Simulation summary

r2SCAN run on BaTa₂O₆ (barium metatantalate) (Pmma), (201) surface plane, terminated by a half layer of O over TaO finished: occupied surface-state level above the bulk VBM = 0.19 eV, half the trace of the surface stress tensor (tensile positive) = 2.8 N/m
r2SCAN run on Na3Li2RuO6 (C2/m) finished: unscreened plasma frequency = 0.97 eV, r.m.s. Fermi speed = 1.14 ×10⁵ m/s, ρλ = 64.9 ×10⁻¹⁶ Ω m², smallest intraband plasma frequency = 0.84 eV, maximum plasma energy ħω_p = 1.12 eV, product of bulk resistivity and mean free path (ρ0λ) along the optimal axis = 52.1 ×10⁻¹⁶ Ω m²
HSE06 run on BaCuCmSe₃ (Cmcm) finished: theoretical smallest direct gap = 2.09 eV, theoretical electronic band gap Eg with SOC included = 1.73 eV
HSE12s run on MoHfC₂ (R3m) finished: average DOS within approximately ±0.2 eV of the Fermi level = 0.056 states/eV per atom
r2SCAN run on In₂BaGe (Cmcm) finished: theoretical E_gap = 0.00 eV
r2SCAN+rVV10 run on AgGdBaSe₂S (Cmcm) finished: net magnetization = 0.00 Bohr magnetons per atom
r2SCAN run on MoY₂O₅ (P4/m) finished: volume per atom = 13.2 A^3/atom
r2SCAN run on Zn₈Au₅Pt (I4̄) finished: theoretical electronic band gap Eg with SOC included = 0.00 eV
PBEsol run on TiWHf₂O₈ (Pm), Nb(Hf) defect (site 1 of 2), 1 in 4 finished: average DOS within approximately ±0.4 eV of the Fermi level = 0.436 states/eV per atom, spin polarisation of the electronic states near the Fermi level = 16.93 %, net spin magnetic moment per cell = 1.476 μB
r2SCAN run on Nb₅N₆ (P6₃/mcm) (remark: metallic, and in good metals electrons carry most of the heat) finished: Wiedemann–Franz estimate of κe at T = 300 K = 4.7 W m-1 K-1, ratio of bulk to shear moduli (K/G) = 1.75, longitudinal speed of sound = 8.25 km s⁻¹, transverse elastic wave velocity vt = 4.69 km s⁻¹, Debye sound velocity vD = 5.22 km s⁻¹, Debye characteristic temperature = 696 K, κph,min = 2.0 W m-1 K-1
r2SCAN run on wurtzite gallium mononitride (P6₃mc), Mg(Ga)-Liᵢ complex finished: complex binding energy for Mg(Ga)′ + Liᵢ• → (Mg(Ga)-Liᵢ)× (isolated defects minus complex) = 0.59 eV
r2SCAN+rVV10 run on HfNiTe₄ (Pmn2₁) finished: E_form = -0.55 eV per atom
r2SCAN run on RhScSi₃ (Cmmm) finished: nearest-neighbour Rh–Si distance = 2.29 Å, nearest-neighbour Sc–Si distance = 2.95 Å
LDA run on ordered PtGe₀.₅Si₀.₅ (Cm) (remark: doubtful: it relaxed to a cell whose proportions differ from the given one's by over 8%) finished: E_form = -0.44 eV per atom
r2SCAN run on KLi6TaO6 (R-3m) finished: valence-band separation Ev1 − Ev2 = 0.14 eV
r2SCAN run on Ni₂CoLa₂ (Immm) finished: elastic modulus c44 = 5.7 GPa, elastic modulus c55 = 3.1 GPa, elastic modulus c66 = 42.4 GPa
EAM (force field) run on AlAu₂Zr (Fm3̄m) finished: longitudinal sound speed in the polycrystalline material = 3.474 km s⁻¹, isotropic aggregate VS = 1.190 km s⁻¹, Debye temperature from elastic constants = 149.8 K
r2SCAN run on Pt₄Si (P4/nmm), (100) surface plane, terminated by Pt₄Si over Pt₄Si finished: work function φ = 5.34 eV
HSE06 run on InTbSr₂S₅ (Cmc2₁) (remark: 4f levels left out) finished: theoretical E_gap = 2.80 eV
HSE06 run on γ-trisilicon tetranitride, +3% biaxial strain in the (111) plane (remark: without LO-TO splitting) finished: highest phonon wavenumber at q = 0 (without LO–TO splitting) = 936 cm^-1 [measured: unstrained Si3N4 (P63/m): highest zone-centre phonon 1047 cm⁻¹ (Raman)]
r2SCAN with HSE06 band edges run on PdAs2 on AlN(000-1) (remark: this method failed its lab check) finished: Schottky barrier to the conduction band = 2.91 eV, Schottky barrier to the valence band = 2.70 eV
LDA run on 15R-ZnS (R3m), C substituting for S (site 4 of 5), 20% C finished: theoretical largest Eg near the Fermi energy = 1.521 eV, theoretical occupied-unoccupied gap = 0.000 eV [measured: undoped ZnS (sphalerite, F-43m): band gap 3.7 eV (0 K)]
HSEsol run on Pd₇Pt₃ (C2/m), (100) surface plane, 13.7 Å film finished: average DOS within approximately ±0.2 eV of the Fermi level = 1.121 states/eV per atom
r2SCAN run on NiHf₃ (Pm3̄n) finished: Hf–Hf nearest-neighbor distance = 2.66 Å, nearest-neighbour Hf–Ni distance = 2.97 Å
r2SCAN run on Dy₂SrO₄ (Pnma), at 300 K finished: κ_lat = 4.5 W m-1 K-1, κL (isotopically pure) = 4.5 W m-1 K-1, polycrystalline lattice thermal conductivity (100 nm grain size) = 3.2 W m-1 K-1, phonon thermal diffusivity = 1.9 mm²/s, volumetric heat capacity at constant volume = 2.40 MJ/(m³ K), anharmonic phonon linewidth as a percentage of phonon frequency (weighted by heat capacity) = 2.7
r2SCAN run on YVO₄ (yttrium vanadate) (Cmcm) finished: E_form = -3.20 eV per atom
r2SCAN run on Sc4AgGaAl2 (R-3m) finished: optical dielectric constant (real part, 633 nm) = 0.91, absorptive part ε2 of the complex permittivity for 633 nm light = 22
r2SCAN run on roquesite (copper indium disulfide) finished: theoretical E_gap = 0.36 eV [measured: band gap 1.53 eV (chalcopyrite, single crystal, 300 K, spectroscopic ellipsometry)]
HSE06 + spin-orbit coupling run on InBiS₃ (P2₁/m) finished: Seebeck coefficient along the most conductive principal axis at 900 K without doping = -388 uV/K, intrinsic Seebeck coefficient along the second most conductive axis at 900 K = -36 uV/K, Seebeck coefficient S of the undoped material at 900 K along the principal axis of lowest conductivity = 91 uV/K
r2SCAN+rVV10 run on C₁₂H₁₂N₂O₂S₂Zn (Fdd2) finished: size of the Zn NMR quadrupolar coupling CQ = 19.1 MHz, highest NQR transition frequency for Zn = 5.24 MHz, zz component of the O electric-field-gradient tensor in its principal axis system = 12.9 ×10²¹ V/m², EFG asymmetry parameter η at the O site = 0.36, size of the O NMR quadrupolar coupling CQ = 8.00 MHz, highest NQR transition frequency for O = 2.34 MHz
r2SCAN+rVV10 run on elpasolite GdNaCs₂Br₆ finished: volume per atom = 35.7 A^3/atom
r2SCAN run on perovskite-type Rh₃EuB finished: magnetization = 0.86 T